We ran r²SCAN on Yb2Ti2O7 in Fd-3m and found that its modulus of rigidity (G) is 110 GPa, its modulus of elasticity in tension is 280 GPa, its Poisson's ratio is 0.27, its ρ is 7.32 g cm⁻³, its bulk modulus (K) is 203 GPa and its elastic anisotropy index Aᵁ is 0.03. Experimentally, it has a density of 7310 kg/m³ and a bulk modulus of 219 GPa (high-pressure X-ray diffraction).